orthorhombic Tl<sub>2</sub>Cd<sub>3</sub>ZnO<sub>4</sub>(BO<sub>3</sub>)<sub>2</sub> (space group Pbam, #55) by r2SCAN meta-GGA -> crystal density 7.42 g/cm3, energy above the convex hull of competing phases 37 meV atom⁻¹, atomisation energy per atom 4.30 eV atom⁻¹
rhombohedral La<sub>3</sub>Sc<sub>2</sub> (space group R-3m, #166) by r2SCAN meta-GGA -> volume scaling exponent of the magnetic moment 3.07, modulus of hydrostatic compression 30.2 GPa
orthorhombic Y<sub>4</sub>CuAu<sub>3</sub> (space group Pmm2, #25) by r2SCAN meta-GGA -> Fermi-level density of states 0.72 per eV per atom
trigonal SrPdUO<sub>6</sub> (space group P-31c, #163) by r2SCAN shifted to the HSE06 gap -> zero-frequency electronic refractive index 2.20, high-frequency relative permittivity 4.83, n(589 nm) 2.30, zero-frequency electronic birefringence Δn(0) 0.240, 589 nm birefringence 0.289, ν<sub>d</sub> 14
orthorhombic Pr<sub>5</sub>Ni<sub>6</sub>In<sub>11</sub> (space group Cmmm, #65) by r2SCAN meta-GGA -> praseodymium 5d occupation number per atom 2.3, Pr 5d-band center vs. E<sub>F</sub> (occupied states) -2.35 eV, nickel 3d occupation number per atom 8.9, Ni 3d-band center vs. E<sub>F</sub> (occupied states) -1.80 eV, indium 5s occupation number per atom 1.1, In 5s-band center vs. E<sub>F</sub> (occupied states) -5.98 eV
t-lanthanum vanadate, Cr replacing vanadium (Cr<sub>V</sub>) by r2SCAN with HSE06 band edges -> number of singly occupied orbitals in the +1 charge state 0.00, number of singly occupied orbitals in the 0 charge state 1, number of singly occupied orbitals in the -1 charge state 2
tetragonal ZnMn<sub>2</sub>O<sub>4</sub> (zinc manganite) (space group I4<sub>1</sub>/amd, #141) by GW (G₀W₀@r2SCAN) -> calculated direct band gap 2.44 eV, calculated fundamental gap including spin–orbit effects 2.35 eV, quasiparticle weight at the valence band maximum 0.71, quasiparticle weight at the conduction band minimum 0.70 [observed: band gap = 1.7 eV (spinel, p-type)]
trigonal Ti<sub>6</sub>O (space group P-31m, #162), +2% uniaxial strain along [0001], other dimensions held by optB86b-vdW -> D(E) averaged from about 0.2 eV below to about 0.2 eV above E<sub>F</sub> 0.828 states/eV per atom
hexagonal La<sub>5</sub>NiGe<sub>3</sub> (space group P6<sub>3</sub>/mcm, #193) by r2SCAN meta-GGA -> Re(ε) at 633 nm 3.9, Im(ε) at 633 nm 18
cubic Ra<sub>2</sub>NiPaO<sub>6</sub> (space group Fm-3m, #225) by HSE06 hybrid DFT -> calculated band gap in one spin channel 5.02 eV
orthorhombic CuInHfS<sub>4</sub> (space group Imma, #74) by r2SCAN meta-GGA -> B/G ratio 2.37, longitudinal wave speed c<sub>L</sub> 4.80 km/s, shear sound velocity 2.50 km/s, Debye sound velocity v<sub>D</sub> 2.79 km/s, characteristic Debye temperature Θ 304 K, κ<sub>min</sub> 0.73 W/(m K)
tetragonal LaNi<sub>2</sub>GeAs (space group P4/nmm, #129) by r2SCAN meta-GGA -> Re(ε) at 633 nm 3.0, Im(ε) at 633 nm 13
Li2Mn3RhO8 (space group C2/m) by r2SCAN+U shifted to the HSE06 gap -> n(589 nm) nearly ⊥ ab 2.40, b-axis refractive index at 589 nm 2.50, refractive index at 589 nm in a direction 3° from the a axis 2.52
orthorhombic BaZnSi<sub>2</sub> (space group Pnma, #62) by r2SCAN meta-GGA -> average Bader volume of Ba 25.7 Å^3, average Bader volume of Zn 17.6 Å^3, average Bader volume of Si 23.5 Å^3
orthorhombic Ca<sub>2</sub>YGa<sub>8</sub> (space group Immm, #71), (100) slab, outermost layer Ca<sub>2</sub>YGa<sub>8</sub>, subsurface Ca<sub>2</sub>YGa<sub>8</sub> by r2SCAN meta-GGA -> surface energy σ 1.05 J m-2
tetragonal Zr<sub>4</sub>TiZn<sub>3</sub> (space group P4/mmm, #123) by r2SCAN meta-GGA -> Fermi-level density of states 0.65 per eV per atom
NiSb2O6 (space group P42/mnm) by GW (G₀W₀@r2SCAN) -> calculated E<sub>g</sub> 2.23 eV [observed: NiSb2O6 (tetragonal trirutile, P42/mnm): band gap = 3.2 eV (powder, nanostructure, UV-vis absorption)]
cubic AuNiSb (space group F-43m, #216) by MS1 -> D(E) averaged from about 0.2 eV below to about 0.2 eV above E<sub>F</sub> 0.506 states/eV per atom, mean Fermi velocity ⟨v<sub>F</sub>⟩ 7.915 10⁵ m/s
hexagonal Y<sub>2</sub>Ni<sub>6</sub>Ge<sub>3</sub> (space group P-62m, #189) by r2SCAN meta-GGA -> ρλ product along the least favorable axis 19.6 ×10⁻¹⁶ Ω m²
orthorhombic Hf<sub>2</sub>O (space group Pnnm, #58) by r2SCAN, with independent particles -> k (film, λ = 365 nm) 1.96, real part of the film's complex refractive index at 365 nm 2.82
orthorhombic Zr<sub>6</sub>Ge<sub>5</sub> (space group Ibam, #72) by r2SCAN meta-GGA -> crystal density 7.11 g/cm3, energy above the convex hull of competing phases 71 meV atom⁻¹, atomisation energy per atom 5.71 eV atom⁻¹, density of states at the Fermi energy 0.68 per eV per atom
Cd2HfO4 (space group Cmmm) by DD-RSH-CAM -> calculated E<sub>g</sub> 3.88 eV
tetragonal La<sub>2</sub>Au<sub>3</sub>InGa<sub>4</sub> (space group P-4m2, #115) by r2SCAN meta-GGA -> Fermi-level density of states 0.36 per eV per atom
orthorhombic CeMnO<sub>3</sub> (space group Pnma, #62), (021) slab by r2SCAN meta-GGA -> workfunction 3.74 eV
Ca3MoN4 (space group Pmn21) by r2SCAN meta-GGA -> modulus of hydrostatic compression 81.8 GPa
triclinic AcAg<sub>2</sub>BSe<sub>3</sub>S (space group P1, #1) by SevenNet-0 (machine-learned potential) -> formation enthalpy -0.75 eV atom⁻¹
Bi<sub>2</sub>Al<sub>4</sub>O<sub>9</sub>(100) (Pbam)/LaCuOSe(102) (P4/nmm) junction by r2SCAN+rVV10 with HSE06 band edges -> VBO (Bi<sub>2</sub>Al<sub>4</sub>O<sub>9</sub> − LaCuOSe) -2.31 eV, CBO (Bi<sub>2</sub>Al<sub>4</sub>O<sub>9</sub> − LaCuOSe) -1.07 eV
orthorhombic SrAgAl<sub>3</sub> (space group Cmcm, #63) by r2SCAN meta-GGA -> volume 21.8 Å^3/atom
cubic Ba<sub>2</sub>VH<sub>6</sub> (space group Fm-3m, #225) by r2SCAN meta-GGA -> mean-field ordering temperature 23 K, Θ<sub>CW</sub> -70 K, spin-wave bandwidth 8.1 meV, maximum magnon velocity 5.0 km/s
triclinic Ca<sub>2</sub>FeAl<sub>2</sub>Si<sub>4</sub>BO<sub>16</sub> (space group P-1, #2) by r2SCAN+U -> effective electron mass at 2° to the a direction 45 mₑ
cubic WMnFeAl (space group F-43m, #216) by HSE06 hybrid DFT -> calculated direct band gap 0.55 eV, calculated fundamental gap including spin–orbit effects 0.15 eV
C12H10Cl3P (space group C2/c) by r2SCAN+rVV10 -> EFG V<sub>zz</sub> (P) -10.6 ×10²¹ V/m², EFG asymmetry (P) 0.43